First-principles data

Q: What does HSE06 give for Ba2SrAg (space group P4mm)?
A: The lowest optical phonon at the zone centre (negative if imaginary) is 35.45 cm⁻¹.

Task: estimate the r²SCAN result for Ca2Pt7AlSi3 (space group I-4m2).
Answer: volume 17.1 Å³ per atom

Task: estimate the r²SCAN result for BaSnV2O8 (space group P-3) (at 300 K).
Answer: cubic forces at classical thermal displacements percent of harmonic 15 and tunnelling percent of conductivity 33

Task: estimate the MS1 result for CaIr2SiGe (space group I4mm) (ε_biax = +1% in the (100) plane).
Answer: volume 17.4 Å³ per atom

Q: What does r2SCAN+rVV10 with HSE06 band edges give for the At vacancy in K8At5Br3 (space group R-3m) (9d (0.5, 0, 0.5), at the defect's most favourable chemical potentials)?
A: The formation energy with Fermi level in mid gap is -0.84 eV.

Task: estimate the r2SCAN with HSE06 band edges result for interstitial N in Ga2AlN3 (space group Imm2) (in the growth that favours it most).
Answer: formation energy with Fermi level in mid gap 5.48 eV

Q: What does HSE06 + SOC give for holes in the valence band of Na3AuO2 (space group P42/mnm) (remark: The holes are so heavy that they may hop rather than move in bands, which the calculation assumes)?
A: The Seebeck coefficient at 300 K (doping 1e+18 per cm³) is 683 μV/K, the Seebeck coefficient at 300 K (doping 1e+19 per cm³) is 485 μV/K, the Seebeck coefficient at 300 K (doping 1e+20 per cm³) is 289 μV/K and the Seebeck coefficient at 300 K (doping 1e+21 per cm³) is 108 μV/K.

Q: What does r2SCAN+U give for KCo(SO4)2 (space group P-1)?
A: The Neel temperature is 14 K, the mean field temperature is 37 K, the Curie Weiss temperature is -30 K, the magnon bandwidth is 5.2 meV and the fastest magnon speed is 3.0 km/s.

Task: estimate the r2SCAN and HSE06 result for Cu2Mg(PO4)2 (space group P1) (remark: signs depend on the cell's orientation).
Answer: piezoelectric strain coefficient (d21) -0.9 pC/N, piezoelectric strain coefficient (d22) 3.5 pC/N, piezoelectric strain coefficient (d23) 1.8 pC/N, piezoelectric strain coefficient (d24) -5.3 pC/N, piezoelectric strain coefficient (d25) 1.2 pC/N and piezoelectric strain coefficient (d26) 0.9 pC/N

Q: What does r2SCAN+rVV10 give for BaZr4Te8 (space group R-3m)?
A: The shear modulus is 18.0 GPa, the Young's modulus is 44.5 GPa, the Poisson ratio is 0.24, the density is 5.43 g/cm³, the hydrostatic bulk modulus is 26.0 GPa and the universal anisotropy index is 1.6.

Q: What does GGA-PBEsol give for CsMnVF6 (space group P-31c)?
A: The largest spin moment on one atom is 4.529 μB and the energy relative to the P312 order is -0.130 meV/atom.

Task: estimate the r²SCAN result for ordered Hf0.25Zr0.75C (space group Pm-3m).
Answer: bulk modulus 234 GPa

Q: What does r²SCAN give for Ba3Rh2Zn4 (space group C2/m)?
A: The width of hyperbolic range is 0.00 eV and the mean interband ε2 from 800 to 2500 nm is 31.

Task: estimate the r²SCAN result for ScZrGe (space group P4/nmm).
Answer: interband ε2 (0.5 eV) 35, interband ε2 (0.75 eV) 26, interband ε2 (1 eV) 26, interband ε2 (1.25 eV) 25, interband ε2 (1.5 eV) 22 and interband ε2 (2 eV) 20

Task: estimate the r²SCAN result for K3YbV2O8 (space group P-3m1).
Answer: hole mass (in the ab plane) 12 m_e

Q: What does r²SCAN give for LuPa2O6 (space group Immm)?
A: The states at the Fermi level per eV per atom of its element (Lu 5d) is 0.049, the states at the Fermi level per eV per atom of its element (Lu 4f) is 0.001, the states at the Fermi level per eV per atom of its element (Pa 6d) is 0.062, the states at the Fermi level per eV per atom of its element (Pa 5f) is 1.35 and the states at the Fermi level per eV per atom of its element (O 2p) is 0.017.

Task: estimate the r²SCAN result for ScZrFe10 (space group Pmmm).
Answer: mean Bader charge (Sc) 1.60 e, mean Bader charge (Zr) 1.61 e and mean Bader charge (Fe) -0.32 e

Task: estimate the r2SCAN+rVV10 shifted to the HSE06 gap result for Rb2ZnBr4 (rubidium tetrabromozincate) (space group P21/c).
Answer: onset of direct absorption at 1 per μm 5.13 eV, calculated onset above band gap 0.07 eV, onset of direct absorption at 10 per μm 5.80 eV, direct absorption at 589 nm 0.00 per μm and efficiency of an ideal solar cell 0.5 μm thick by direct absorption 0.0 %

Task: estimate the r²SCAN result for ScHf3Al8 (space group R3m).
Answer: field gradient Vzz (Sc) -0.11 ×10²¹ V/m², field gradient's asymmetry (Sc) 0.00, quadrupole coupling size (Sc) 0.581 MHz and highest NQR line (Sc) 0.125 MHz

Task: estimate the r2SCAN+rVV10 result for C16H14N2O4S (space group P21).
Answer: energy above hull 250 meV/atom, cohesive energy 5.06 eV/atom and density 1.52 g/cm³

Task: estimate the LDA result for ZrAgZn2 (space group Fm-3m).
Answer: lowest optical phonon at the zone centre (negative if imaginary) 131.7 cm⁻¹

Task: estimate the the Bethe-Salpeter equation for an X-ray absorption spectrum (on r2SCAN's bands) result for ClO3F (space group R3m).
Answer: cross-section at the first peak of the F K edge by the Bethe-Salpeter equation 3.76 Mb

Task: estimate the r²SCAN result for Ca4PdAg2 (space group R-3m).
Answer: interband ε2 (0.5 eV) 77, interband ε2 (0.75 eV) 81, interband ε2 (1 eV) 38, interband ε2 (1.25 eV) 16, interband ε2 (1.5 eV) 10 and interband ε2 (2 eV) 7.5

Task: estimate the SCAN result for AgIn2PS2 (space group I-4m2) (remark: doubtful: it includes the strain energy of another functional's geometry).
Answer: formation energy -0.47 eV per atom

Task: estimate the r2SCAN+rVV10 result for Y6RhTe2 (space group Pnma).
Answer: states at the Fermi level 0.53 per eV per atom

Task: estimate the r²SCAN result for Hf2MoZn (space group P4/mmm).
Answer: elastic constant (C11) 215 GPa, elastic constant (C12) 114 GPa, elastic constant (C13) 92.2 GPa, elastic constant (C33) 170 GPa, elastic constant (C44) 47.0 GPa and elastic constant (C66) 68.1 GPa

Q: What does r²SCAN give for TiRh5As (space group P4/mmm)?
A: The mean Bader charge (Ti) is 1.59 e, the mean Bader charge (Rh) is -0.33 e and the mean Bader charge (As) is 0.07 e.

Q: What does r²SCAN give for LaRh3Ga2 (space group P6/mmm)?
A: The unscreened plasma energy of free electrons is 5.34 eV, the least unscreened plasma energy over polarisations is 3.39 eV, the lowest plasmon is 7.40 eV, the plasmonic quality −ε1/ε2 at 633 nm is 0.03, the sunlight absorbed by an opaque piece is 38 % and the daylight through a 10 nm film is 26 %.

Task: estimate the HSE06 result for a F substitutional on N neighboring a Mn substitutional on Ga in wurtzite gallium nitride (space group P63mc).
Answer: net spin moment (charge +2) 4 μB, net spin moment (charge +1) 5 μB and net spin moment (charge -1) 5 μB

Q: What does r2SCAN+U give for LiTl2MoF6 (space group Fm-3m)?
A: The mean Bader basin volume (Li) is 3.2 Å³, the mean Bader basin volume (Tl) is 24.9 Å³, the mean Bader basin volume (Mo) is 12.1 Å³ and the mean Bader basin volume (F) is 13.5 Å³.

When Cs5GeAs3 (Pnma) is measured, the volume is 39.18 Å³/atom (diffraction).
Task: estimate the r2SCAN+rVV10 result for Cs5GeAs3 (space group Pnma).
Answer: volume 38.4 Å³ per atom

Task: estimate the r²SCAN result for ScTe (scandium monotelluride) (space group P63/mmc).
Answer: mean linear thermal expansion (100 K) 9.8 ppm/K, mean linear thermal expansion (200 K) 13.2 ppm/K, mean linear thermal expansion (300 K) 14.1 ppm/K, mean linear thermal expansion (400 K) 14.4 ppm/K, mean linear thermal expansion (500 K) 14.7 ppm/K and mean linear thermal expansion (700 K) 15.0 ppm/K